The atomic electron affinity of boron is 0.28 eV. Carbon's atomic electron affinity is 1.26 eV. The atomic electron affinity of nitrogen is not positive, as its atom forms no stable anion. The atomic electron affinity of oxygen is 1.46 eV.